{"compound": "In2GaBAs4", "space_group": "No. 25", "system": "S-for-As substitution (next to 2 B), 1 out of 16", "method": "DFT (PBEsol)", "energy of substitution [eV]": -0.74}
{"compound": "ZnNi3(P2O7)2", "space_group": "No. 14", "method": "r2SCAN+U", "total magnetic moment per atom [Bohr magnetons per atom]": 0.00}
{"compound": "Ce3Pm4YN8", "space_group": "No. 166", "method": "DFT (r2SCAN)", "Y 4d orbital occupancy per atom": 1.4, "centre of gravity of the occupied Y 4d states with respect to the Fermi energy [eV]": -2.77, "N 2p orbital occupancy per atom": 4.0, "centre of gravity of the occupied N 2p states with respect to the Fermi energy [eV]": -2.79}
{"compound": "GaC4N2H4Cl3", "space_group": "C2/c", "method": "r2SCAN+rVV10", "ΔH_f [eV atom⁻¹]": -0.43}
{"compound": "Au(110) [Fm-3m] on a Mg3BN3(10-12) [P63/mmc] substrate", "method": "r2SCAN+rVV10 with HSE06 band edges", "remark": "this method failed a lab check: a barrier's change between two metals on one substrate", "electron injection barrier [eV]": 1.67, "hole injection barrier [eV]": 0.905}
{"compound": "KTl2BrF2", "space_group": "No. 11", "method": "r2SCAN+rVV10", "computed lowest direct energy gap with spin–orbit effects [eV]": 3.16}
{"compound": "Mg2InPN4", "space_group": "No. 31", "system": "negative charge carriers (e⁻)", "method": "HSE06+SOC", "Seebeck coefficient S at room temperature and doping concentration 1e+18 cm⁻³ [μV K⁻¹]": -343, "Seebeck coefficient S at room temperature and doping concentration 1e+19 cm⁻³ [μV K⁻¹]": -160, "Seebeck coefficient S at room temperature and doping concentration 1e+20 cm⁻³ [μV K⁻¹]": -45}
{"compound": "MgS", "space_group": "No. 160", "method": "r2SCAN shifted to the HSE06 gap", "energy at which direct absorption first reaches 1 per micrometre [eV]": 4.58, "computed onset energy in excess of the band gap E_g [eV]": 0.05, "energy at which direct absorption first reaches 10 per micrometre [eV]": 5.48, "α_dir(589 nm) [per μm]": 0.00, "limiting efficiency of a 0.5-micrometre-thick solar cell based on the direct absorption spectrum [%]": 0.0}
{"compound": "PtSeTe on HfNI", "method": "r2SCAN+rVV10", "interfacial binding energy (E_b) [meV Å⁻²]": 14.31, "separation between the two sheets [angstrom]": 3.88, "interfacial dipole shift [eV]": 0.103}
{"compound": "KAgC2", "space_group": "No. 123", "method": "DFT (r2SCAN)", "EFG V_zz (C) [×10²¹ V/m²]": -4.68, "asymmetry parameter of the electric field gradient at C": 0.00}
{"compound": "GeO2", "space_group": "No. 46", "system": "neutral O vacancy (site 2 of 3), supercell of 36 atoms, under germanium-rich conditions", "method": "r2SCAN+rVV10", "formation enthalpy [eV]": 0.94}
{"compound": "VMo5", "space_group": "Cmmm", "method": "DFT (r2SCAN)", "ΔH_f [eV atom⁻¹]": -0.07}
{"compound": "Sc3Sb2P", "space_group": "No. 70", "method": "DFT (r2SCAN)", "computed E_gap with SO coupling [eV]": 0.00}
{"compound": "K4BaSi3O9", "space_group": "No. 40", "method": "r2SCAN+SOC", "valence-band spin-splitting energy [meV]": 1, "spin splitting of the conduction band [meV]": 0.00}
{"compound": "LaC", "space_group": "I4/mmm", "method": "HSE03", "remark": "doubtful: the average over energy may be far from the value at the Fermi level itself, and can even change the other way", "electronic density of states near the Fermi level (within about 0.4 eV) [states/eV per atom]": 0.322}
{"compound": "MgGa2Te2Se2", "space_group": "No. 5", "method": "r2SCAN+rVV10 and r2SCAN", "frequency of the most intense IR-active phonon [cm⁻¹]": 236, "highest infrared intensity among the vibrational modes [km/mol]": 321, "total IR intensity [km/mol]": 1545, "highest polar LO phonon frequency [cm⁻¹]": 299}
{"compound": "NiIr2", "space_group": "No. 71", "system": "dilute Ge impurity", "method": "DFT (r2SCAN)", "E_sol(Ge_Ni) [eV]": 0.59, "heat of solution of germanium on the nickel sublattice at the solubility limit [eV]": 1.44, "Ge_Ni defect relaxation volume ΔV_rel [Å3]": 3.8}
{"compound": "Ta15Ru", "space_group": "Pm-3m", "method": "DFT (r2SCAN)", "shear modulus G [GPa]": 59.2, "modulus of elasticity [GPa]": 162, "Poisson coefficient": 0.37, "mass density [g/cm3]": 16.5, "inverse volume compressibility [GPa]": 211, "universal anisotropy index A^U": 0.00}
{"compound": "Ba3W2O9", "space_group": "R-3m", "system": "Ba vacancy, site 6c at 0 0 0.21, in the growth that favours it most", "method": "r2SCAN with HSE06 band edges", "remark": "By its imaginary polar vibration the perfect crystal would distort at 0 K, and these numbers are for the undistorted form", "defect formation energy E^f for a mid-gap Fermi level [eV]": 1.87}
{"compound": "NiCr2SnO6", "space_group": "No. 146", "system": "(11-20)-plane biaxial strain: -0.75%", "method": "PBEsol+DMFT", "largest long-lived d-shell local moment in the paramagnetic state [μ_B]": 2.929, "largest instantaneous d-electron local moment [μ_B]": 3.063}
{"compound": "CrSeAt", "space_group": "No. 59", "method": "r2SCAN+rVV10 fit to orders", "spin-wave bandwidth from exchange constants fitted to magnetic orderings [meV]": 92, "Weiss temperature θ from a fit to spin-configuration energies [K]": 381, "Curie temperature T_C in the mean-field approximation (energy-mapping method) [K]": 381}
{"compound": "TlRuBrCl6", "space_group": "No. 1", "system": "99Ru Mössbauer spectrum", "method": "r2SCAN+rVV10", "Ru IS vs. Ru metal [mm/s]": -0.36, "Ru Mössbauer quadrupole coupling constant e²qQ [mm/s]": 1.01, "EFG V_zz (Ru) [×10²¹ V/m²]": 13.0, "asymmetry parameter of the electric field gradient at Ru": 0.21}
{"compound": "YNi2B2C", "space_group": "No. 139", "method": "BEEF-vdW", "sound velocity, longitudinal [km s⁻¹]": 6.73, "transverse sound speed c_T [km s⁻¹]": 3.44, "T_Debye [K]": 512, "lab value": "Debye temperature = 537 K (calorimetric, specific heat)"}
{"compound": "Tl3SbO7", "space_group": "No. 63", "method": "DFT (r2SCAN)", "ε_1 at 633 nm": 6.3, "imaginary part of the relative permittivity at 633 nm": 2.3}